Simulation summary

Crystal & Space group & Case & Method & Remark & Result & measured \\
\hline
CaBiO$_2$Br & I4mm & - & r2SCAN, of the electrons alone & - & refractive index 2.112; birefringence 0.187 & - \\
Mg2NF & I41/amd & - & HSE & - & computed band gap 3.68 eV & - \\
face-centered cubic gold & - & - & DFT-LDA & - & elastic Debye temperature 164.2 K & Debye temperature = 170 K (approximate) \\
CuSrTe$_3$Y & Cmcm, orthorhombic & - & r2SCAN+rVV10 & - & computed band gap 0.84 eV & - \\
wurtzite aluminium antimonide & P6$_3$mc & - & LAK & - & volume 30.8 Å³/atom & AlSb (F-43m): volume = 28.86 Å³/atom (diffraction) \\
NbC (niobium(IV) carbide) & P6$_3$/mmc & - & isotropic Eliashberg theory in PBEsol & - & superconducting temperature by isotropic Eliashberg theory 10.2 K & NbC (NaCl type, Fm-3m): superconducting temperature = 10.1 K \\
PdTiF6 & R-3 & - & r2SCAN+rVV10 & - & density 4.34 g/cm³; energy above competing phases -31 meV/atom; cohesive energy 4.68 eV/atom & - \\
Ru3Mo & Pm-3m & - & GGA-PBE & - & density of states within about 0.2 eV of the Fermi level 0.911 states/eV per atom & - \\
K$_5$Na$_3$O$_4$ & I$\bar{4}$2m & - & HSE & - & computed least direct gap 3.22 eV; density 2.42 g/cm³ & - \\
CaSn$_2$Sb$_2$ & P$\bar{3}$m1 & - & GGA-PBEsol & - & lowest optical phonon at the zone centre (negative if imaginary) 36.92 cm⁻¹ & - \\
HgZnSTe & R3m & - & r²SCAN & - & lowest optical phonon at the zone centre (negative if imaginary) 30.64 cm⁻¹ & - \\
CsInO$_2$ & Pna2$_1$ & - & r²SCAN & - & magnetic moment 0.00 μB/atom & - \\
Heusler LiIrGa$_2$ & - & - & PET-OMAD-S (machine-learned potential) & - & bulk modulus 128 GPa & - \\
SrLaBi & Imm2 & - & vdW-DF & doubtful: it includes the strain energy of another functional's geometry & formation energy -0.70 eV/atom & - \\
AlB & R$\bar{3}$m & - & r²SCAN & - & volume 10.5 Å³/atom & - \\
BiSbCl$_6$ & Fddd & - & r2SCAN+rVV10 & - & formation energy -1.09 eV/atom & - \\
TiO$_2$ (titanium(IV) oxide) & P4$_2$/nmc & - & r2SCAN+SOC & - & volume 9.8 Å³/atom & TiO2 (P42/mnm): volume = 10.40 Å³/atom (diffraction) \\
IrP (iridium monophosphide) & P2$_1$/c & non-spin-polarized & r²SCAN & - & density 12.72 g/cm³; cohesive energy 5.72 eV/atom; states at Fermi level 0.33 per eV per atom & - \\
AlMoCl$_6$ & C2/m & - & r2SCAN+rVV10 & - & density 3.09 g/cm³; energy above competing phases 1 meV/atom; cohesive energy 3.76 eV/atom & - \\
K3TaO4 & C2/m & - & r2SCAN+rVV10 & - & magnetic moment 0.00 μB/atom & - \\
WS$_2$:Ta (N_Ta = 10^20.7 cm⁻³, T$_{growth}$ = 900 °C, anion share = 0.8) & - & - & VASP (PBEsol with hybrid band edges) & - & log10 of the holes per cm³ 20.70; supersaturation 0.197 eV & - \\
TiOCl (titanium(III) oxide chloride) & Pmmn & - & r2SCAN+U & - & density 3.07 g/cm³; energy above competing phases -63 meV/atom & density = 3.14 g/cm³ (298 K) \\
NdIr$_2$PtB$_2$ & Cmmm & - & r2SCAN+rVV10 & - & density 14.90 g/cm³; energy above competing phases 86 meV/atom; states at Fermi level 0.28 per eV per atom & - \\
RbTlCl$_2$ & P4/mmm & - & r2SCAN+rVV10 & - & density 5.31 g/cm³; energy above competing phases 1 meV/atom; cohesive energy 3.20 eV/atom & - \\